Computed values

half-Heusler TiNiGe in F-43m by LC-ωPBE -> computed bandgap 5.08 eV
AcHgO6I in P312, +1.5% biaxial strain in the (0001) plane by DD-PBE0+SOC -> computed bandgap 3.73 eV
Pt1 S3 Te1 Zr1 in No. 156, +1% biaxial strain in (0001), no Poisson relaxation by DFT (LDA) -> computed bandgap 0.00 eV
Rb4 S4 Se1 Te1 in No. 8, cell parameters taken from Cs4TeSeS4 by DD-RSH-CAM -> computed bandgap 3.18 eV
KLiSO4 in Pna21 by hybrid DFT (HSE06) -> computed bandgap 7.35 eV
Br1 In1 Sb2 Se4 in No. 12, structure from r2SCAN with the rVV10 vdW correction by QSGW -> computed bandgap 1.92 eV; vs experimental value: band gap 1.35 eV (UV-vis diffuse reflectance)
C2 Hg1 N2 Te2 in No. 12 by DD-PBE0 -> computed bandgap 2.55 eV
Ge3 Hf3 Ni1 in No. 12 by hybrid DFT (HSE06) -> computed bandgap 0.00 eV
La2FeGaC in P4/mmm, on the lattice of Sc2FeGaC by vdW-DF2 -> computed bandgap 0.00 eV
Nb6W5Al in Immm by DFT (r2SCAN) -> computed bandgap 0.00 eV
P1 Te1 in No. 63 by r²SCAN+rVV10 -> computed bandgap 0.00 eV
Al1 Mg2 Ni1 in No. 194, -0.75% axial strain in the [1-100] direction by hybrid DFT (HSE06) -> computed bandgap 0.00 eV